Calculated properties

With LDA, we obtain for LaCo2As2 in I4/mmm a net magnetization of 0.29 μ_B/atom. In experiments on it, the net moment is 0.176 μB/atom (with 1.98 Co atoms per formula unit, at 10 K, from the magnetisation in a field, on a polycrystal).
Calculations on Zr6FeNi2 in I4/mcm with PBE yield a volumetric mass density of 7.20 g/cm^3, a ΔE vs. competing phases of 11 meV/atom, a cohesive energy Ec of 6.00 eV per atom and a total density of states (TDOS) at EF of 1.30 per eV per atom.